Simulation summary

| formula | symmetry | case | functional | remark | result | observed |
|---|---|---|---|---|---|---|
| UOsIrSi₂ | P4/nmm | - | r2SCAN | - | ρ_calc 13.39 g/cm^3; E_compound − E_competing phases 62 meV atom⁻¹; atomisation energy per atom 6.80 eV per atom; DOS(E_F) 0.68 per eV per atom | - |
| Cs₂AgScF₆ | Fm3̄m | - | r2SCAN | - | ΔH_f -3.2 eV per atom | - |
| Zr₃F₁₁ | C2 | - | r2SCAN | - | volume 13 Å³ per atom | - |
| Nb₂VB₆ | R3̄m | - | PBEsol | - | volume 9 Å³ per atom | - |
| KI | Fm-3m | - | PBE | - | volume 46 Å³ per atom | volume 43.78 Å³/atom (diffraction) |
| BaS₃ | P4̄2₁m | - | HSE06@PBE | - | computed E_g^dir 2.400 eV | BaS3 (P-421m): optical gap 2.6 eV (give or take 0.1, at room temperature, from a Tauc plot of transmittance, on a polycrystalline film) |
| K6Mn7Sb3O18 | P-1 | - | r2SCAN+U | - | ρ_calc 4.50 g/cm^3; E_compound − E_competing phases 43 meV atom⁻¹ | - |
| zinc-blende BP | F-43m | -0.75% biaxial strain in the (110) plane | GW (G0W0@PBE) | - | computed energy band gap 1.8 eV | unstrained BP (F-43m): band gap 2.0 eV (298 K) |
| MgPo | F4̄3m | - | r2SCAN+rVV10 | - | shear modulus of elasticity 11 GPa; modulus of elasticity 30 GPa | - |
| V₂SiB₂ | Cmmm | - | r2SCAN | - | net magnetization 0.0 Bohr magnetons per atom | - |
| SrGeF | R3̄m | - | r2SCAN | - | low-frequency dielectric constant 13 | - |
| NaCuFe2S4 | Cm | - | a study of an altermagnet's splitting in HSE06 (with r2SCAN+rVV10's k-mesh correction) | from a coarse k-mesh | HSE06 mean altermagnetic band splitting 0.099 eV | - |
| ordered Sn₀.₅Ge₀.₅SSe | C2/m | freestanding sheet, 2 layers | r2SCAN+D3(BJ) | - | energy of cleavage 0.3 J m-2 | - |
| CdW2S7 | C2 | (001) surface | r2SCAN+rVV10 | - | VBM depth below vacuum 6.7 eV | - |
| BeO | Cmc21 | - | an optimally tuned hybrid | - | computed energy band gap 10.9 eV | BeO (wurtzite, P63mc): band gap 10.6 eV |
| TiTaRe₂ | P4mm | - | PET-OMat-S (machine-learned potential) | - | incompressibility 242 GPa | - |
| SbPO₄ | P2₁/m | - | r2SCAN | - | maximum phonon frequency ω_max at the Gamma point (no NAC) 1105 cm^-1; wavenumber of the most intense Raman band in the 120–400 cm⁻¹ region 356 cm^-1; Raman scattering efficiency of the strongest peak in the 120–400 cm⁻¹ range 381.4 10⁻⁹ per cm and steradian; Raman efficiency summed over all non-longitudinal modes between 120 and 400 cm⁻¹ 534.0 10⁻⁹ per cm and steradian; integrated intensity of the strongest Raman peak between 120 and 400 cm⁻¹ relative to the whole spectrum 45 % | highest zone-centre phonon 1053 cm⁻¹ (monoclinic layered, powder, 300 K, Raman scattering) |
| YScAlN₃ | P3m1 | -1% biaxial strain in the (0001) plane | PBEsol | - | ε_⊥ (normal to the (0001) plane) 0.452 % | - |
| RaCa₂Cl₆ | P3̄1m | - | r2SCAN+rVV10 | - | ρ_calc 2.98 g/cm^3; E_compound − E_competing phases 47 meV atom⁻¹; atomisation energy per atom 4.37 eV per atom | - |
| LiHoCu2Cl6 | Pmn21 | - | r2SCAN | - | hydrostatic piezoelectric coefficient d_h 0.7 pC/N; minimum principal piezoelectric strain coefficient for a field along the polar axis -4.3 pC/N; maximum shear piezoelectric coefficient 18.5 pC/N; maximum thickness-shear electromechanical coupling coefficient k² 3.8 % | - |
| LaAuPb | P6₃mc | no spin | r2SCAN | - | ΔH_f -0.8 eV per atom | - |
| zinc-blende ZnSe | F-43m | -2% biaxial strain in the (111) plane | PBE | without LO-TO splitting | top zone-centre optical mode 206 cm^-1 | unstrained ZnSe (zincblende, F-43m): highest zone-centre phonon 207 cm⁻¹ (Raman scattering) |
| Y₂C₂H₃ | C2/m | - | r2SCAN | - | ΔH_f -0.5 eV per atom | - |
| Ca₂MnNi₃ | R3̄m | transition: Curie | PBE force theorem, Monte Carlo | - | T_C (magnetic force theorem) 288 K | - |
| NbNi₆Sb | P6̄m2 | - | r2SCAN | - | net magnetization 0.0 Bohr magnetons per atom | - |
| hcp Cd | P6₃/mmc | - | PBEsol | - | lowest Γ-point phonon frequency excluding acoustic modes (imaginary reported as negative) 36.01 cm^-1 | - |
| Cr₂Ir₃ | P3̄m1 | - | r2SCAN | - | computed energy band gap 0.0 eV | - |
| MoPd3 | I4/mmm | - | r2SCAN | - | density of states N(E) averaged over approximately E_F ± 0.2 eV 0.711 states/eV per atom; average v_F 4.005 10⁵ m/s; G_H 95.09 GPa; Hill Young's modulus E_H 250.9 GPa; elastic stiffness constant C11 311.2 GPa; elastic stiffness constant C12 207.4 GPa | - |
| PtGa₂MoO₆ | Cmmm | double counting: following, kelvin: 600 | PBEsol+DMFT at 600 K, paramagnetic | - | paramagnetic DMFT band gap 0.0 eV; DMFT mass renormalization 5.1; γ_DMFT per f.u. 23.1 mJ/(mol K²); largest PM-state long-lived site magnetic moment along one axis calculated with DMFT 1.4 μ_B; largest DMFT instantaneous on-site magnetic moment (z component) 1.93 μ_B | - |
| Cu3Au-type Pt₃In | - | -1% biaxial strain in the (001) plane | LDA | - | density of states N(E) averaged over approximately E_F ± 0.2 eV 0.710 states/eV per atom; average v_F 4.098 10⁵ m/s; strain energy 2.804 meV atom⁻¹; mean biaxial stress (tension positive) -2.805 GPa | - |
| Cs₄SnF₆ | Cm | - | r2SCAN+rVV10 | - | ΔH_f -2.8 eV per atom | - |
| rock-salt NaI | - | - | PBEsol | - | incompressibility 17 GPa | bulk modulus 15.95 GPa |